Calculated properties

When Cr₅B₃ (I4/mcm, #140) (pressurized to 3 GPa) is calculated with MACE-MPA-0 (machine-learned potential), the volume is 9 Å³/atom. Measurements on Cr5B3 (I4/mcm) at ambient pressure find a volume of 9.91 Å³/atom (diffraction).

We ran HSE06 hybrid DFT on Cu₂P (Fm3̄m, #225) and found that its lowest optical phonon at the zone centre (negative if imaginary) is 136.1 cm⁻¹.

When Ag₃SbS₄ (Pmn2₁, #31) (bands: hse06, direction: fastest, kelvin: 300, field: 20, length: 50, mass: 0.26) is calculated with ensemble Monte Carlo (on r²SCAN's valleys corrected by HSE06, with an input set by hand) (remark: with an input chosen by hand), the electron mobility along the field by Monte Carlo is 330 cm²/(V s).

We ran r2SCAN meta-GGA on ReLiF₆ (R3̄, #148) and found that its sizes of spin moments (with spin-orbit coupling, Re) is 0.92 μB and its net spin moment (with spin-orbit coupling) is 1.94 μB per formula unit.

We ran HSE06 hybrid DFT on C₁₀H₉BrN₂O₃ (P1̄, #2) and found that its calculated least direct gap is 2.88 eV and its calculated band gap with spin-orbit coupling is 2.88 eV.

When N on O's site in La2SiO5 (C2/c) (site 8f at 0.2 0.44 0.43) is calculated with r²SCAN with HSE06 band edges, the zero phonon line (electron capture at charge 0) is 3.38 eV, the relaxation energy (electron capture at charge 0) is 1.22 eV, the mean phonon energy (electron capture at charge 0) is 59 meV, the lower bound on the Huang Rhys factor (electron capture at charge 0) is 20.7 and the emission peak if radiative (electron capture at charge 0) is 2.17 eV.

When GeSe₂ (Ibam, #72) is calculated with r²SCAN+rVV10 and r²SCAN, the electron Frohlich coupling is 0.492, the electron polaron binding is 16 meV, the electron polaron mass is 0.51 m_e and the mean longitudinal polar phonon is 32 meV.

We ran r2SCAN meta-GGA on Al₂InP₃ (Cc, #9) and found that its density is 3.28 g/cm³, its energy above competing phases is 3 meV/atom and its cohesive energy is 3.91 eV/atom.

When ZnSn₄Se₂Te₃ (R3m, #160) is calculated with PET-OMAD-S (machine-learned potential), the formation energy is -0.3 eV/atom.

When C₁₂H₁₀O₄PbS₂ (C2/c, #15) is calculated with r²SCAN+rVV10, the energy above hull is 269 meV/atom, the cohesive energy is 4.95 eV/atom, the density is 2.54 g/cm³ and the formation energy with spin-orbit coupling is -0.232 eV/atom.

We ran r²SCAN+rVV10 on the (10-12) surface of EuZn2Sb2 (P-3m1) and found that its surface energy is 0.6 J/m2.

When V₃Zn₂O₈ (C2/m, #12) is calculated with r²SCAN+U, the electron mass (at 5° from the normal to the ab plane) is 3.1 m_e, the electron mass (at 5° from a) is 32 m_e and the electron mass (along b) is 32 m_e.

When In₄PtPd₃Ba₂ (P4̄m2, #115) is calculated with r2SCAN meta-GGA, the resistivity times mean free path along worst axis is 40.7 ×10⁻¹⁶ Ω m².

When CoAu2F8 (C2/m) is calculated with r²SCAN+U+rVV10, the elastic constant (C46) is -0.5 GPa.

We ran r2SCAN meta-GGA on Fe₃Sc₂Si₄ (P2₁/c, #14) and found that its mean Bader basin volume (Sc) is 10.2 Å³, its mean Bader basin volume (Fe) is 12.8 Å³ and its mean Bader basin volume (Si) is 15.9 Å³.

When Ni₁₅Mg₂Sr₂ (R3̄m, #166) is calculated with r2SCAN meta-GGA, the magnetisation is 0.31 T and the spin polarisation at Fermi level is -67 %.